First-principles data

Q: What does DFT (r2SCAN) give for Ta₈Nb₂Al in P1̄, no. 2?
A: The colour CIELAB (L*) is 79, the colour CIELAB (a*) is 3, the colour CIELAB (b*) is 7 and the colour CIELAB (C*) is 7.

Task: estimate the DFT (r2SCAN) result for rubidium fluorosulfite (RbSO₂F) in P2₁/m, no. 11.
Answer: mean phonon frequency (Rb) 75 cm-1, mean phonon frequency (S) 468 cm-1, mean phonon frequency (O) 437 cm-1 and mean phonon frequency (F) 211 cm-1

Q: What does DFT (r2SCAN) give for a S dopant on a N site paired with a N vacancy in boron nitride (BN) in F4̄3m, no. 216 (remark: S_N–v_N(0) can rearrange into a lower defect; S_N–v_N can rearrange into a lower defect)?
A: The transition level above valence band (+1/0) is 3.08 eV.

Task: estimate the DFT (r2SCAN) result for ZrRhAu₂ in I4/mmm, no. 139.
Answer: reflectance (450 nm) 56 %, reflectance (550 nm) 54 %, reflectance (633 nm) 53 % and reflectance (650 nm) 53 %

Task: estimate the DFT (r2SCAN) result for Hf2VAl3 in R-3m.
Answer: largest spin moment within a sphere 1.91 μB

Q: What does r2SCAN+rVV10 with HSE06 band edges give for F-43m CdSe(110) on F-43m HoNiSb(110) (remark: 4f levels left out)?
A: The valence offset (film less substrate) is -1.37 eV and the conduction offset (film less substrate) is -0.40 eV.

Q: What does hybrid DFT (HSE06) give for WTeO₆ in Fm3̄m, no. 225?
A: The theoretical least direct gap is 3.35 eV, the theoretical band gap with spin-orbit coupling is 3.32 eV and the theoretical least direct gap with spin-orbit coupling is 3.34 eV.

Q: What does DFT (r2SCAN) give for MgWNi14 in P4/mmm?
A: The magnetisation is 0.44 T and the spin polarisation at Fermi level is -78 %.

Task: estimate the DFT (r2SCAN) result for double perovskite NaLa₂IrO₆.
Answer: elastic constant (C11) 170 GPa, elastic constant (C12) 95.5 GPa, elastic constant (C13) 79.4 GPa, elastic constant (C22) 151 GPa, elastic constant (C23) 76.3 GPa and elastic constant (C33) 210 GPa

Task: estimate the hybrid DFT (HSE06) result for a Ti dopant on an In site paired with an In vacancy in c-indium oxide.
Answer: metastable transition level above valence band (0/-1) 1.92 eV, metastable transition level below conduction band (0/-1) 0.68 eV, metastable transition level above valence band (-1/-2) 1.49 eV and metastable transition level below conduction band (-1/-2) 1.11 eV

Task: estimate the DFT (r2SCAN) result for Fr₂OsBrClF₄ in Fmm2, no. 42.
Answer: electron effective mass 26.00 electron masses

Task: estimate the r2SCAN+rVV10 result for the Sn(100)/PtCoO₂(011̄2) interface.
Answer: work of separation 1.61 J/m², shortest distance across 2.57 Å and contact potential -1.06 eV

Task: estimate the HSE06 + SOC result for holes in Ba₃(BO₃)(PO₄) in P6₃mc, no. 186.
Answer: Seebeck coefficient at 900 K (doping 1e+18 per cm³) 722 μV/K, Seebeck coefficient at 900 K (doping 1e+19 per cm³) 524 μV/K, Seebeck coefficient at 900 K (doping 1e+20 per cm³) 325 μV/K and Seebeck coefficient at 900 K (doping 1e+21 per cm³) 130 μV/K

Q: What does DFT (r2SCAN) give for Sc₃Ti₂N₄ in R3̄m, no. 166 (on the lattice of Sc3Zr2N4)?
A: The density of states within about 0.2 eV of the Fermi level is 0.427 states/eV per atom.

Task: estimate the DFT (r2SCAN) result for MnNi₃Zn₂ in P4/mmm, no. 123.
Answer: unscreened plasma energy of free electrons 5.84 eV, least unscreened plasma energy over polarisations 5.70 eV, lowest plasmon 14.22 eV, plasmonic quality −ε1/ε2 at 633 nm 0.38, sunlight absorbed by an opaque piece 39 % and daylight through a 10 nm film 32 %

Q: What does DFT (r2SCAN) give for TaFe₂Pt₉ in P4/mmm, no. 123?
A: The nearest neighbours (Fe–Pt) is 2.70 Å, the nearest neighbours (Pt–Pt) is 2.76 Å and the nearest neighbours (Ta–Pt) is 2.77 Å.

Q: What does DFT (r2SCAN) give for CoIn₂ in Fddd, no. 70 (at 7.5 GPa)?
A: The lattice constant a is 5.078 Å, the lattice constant b is 9.227 Å, the lattice constant c is 17.31 Å, the density is 9.452 g/cm³, the mean distance to the nearest neighbour is 2.608 Å and the shortest distance from Co to another atom is 2.597 Å.
Measurements on CoIn2 (CuMg2 type, Fddd) at ambient pressure find a density of 8.68 g/cm³. Measurements on CoIn2 (Fddd) find a = 5.3, b = 9.405, c = 17.858 Å (295 K, X-ray diffraction, on the paper's own axes).

Task: estimate the r2SCAN+rVV10 result for CsHo₂Ag₃Te₅ in Cmcm, no. 63 (at 300 K).
Answer: median free path (heat carriers) 29 nm, median speed (heat carriers) 1.4 km/s and median lifetime (heat carriers) 16 ps

Task: estimate the r2SCAN shifted to the HSE06 gap result for Rb₃AgF₆ in P2₁/c, no. 14.
Answer: refractive index at long wavelengths 1.57, electronic permittivity 2.47, refractive index at 589 nm 1.61, birefringence at long wavelengths 0.008, birefringence at 589 nm 0.010 and Abbe number 14

Task: estimate the r2SCAN+rVV10 result for Na₃USb₃Se₈ in R3̄m, no. 166.
Answer: volume 27.1 Å³ per atom

Q: What does DFT (r2SCAN) give for EuPd₂Sb₂ in P4/nmm, no. 129?
A: The mean Bader charge (Eu) is 1.42 e, the mean Bader charge (Pd) is -0.67 e and the mean Bader charge (Sb) is -0.04 e.

Q: What does DFT (r2SCAN) give for LaIrPdGe2 in P4/nmm?
A: The permittivity at 633 nm (ε1) is -5.0 and the permittivity at 633 nm (ε2) is 10.

Task: estimate the DFT-PBEsol result for Ba₂Ti₂SnO₈ in C2/m, no. 12.
Answer: lowest optical phonon at the zone centre (negative if imaginary) -52.11 cm⁻¹, mean electronic relative permittivity 4.474 and long-wavelength refractive index (mean over directions) 2.115

Task: estimate the hybrid DFT (HSE06) result for ZrW₂N₄ in Pbcn, no. 60.
Answer: theoretical least direct gap 1.57 eV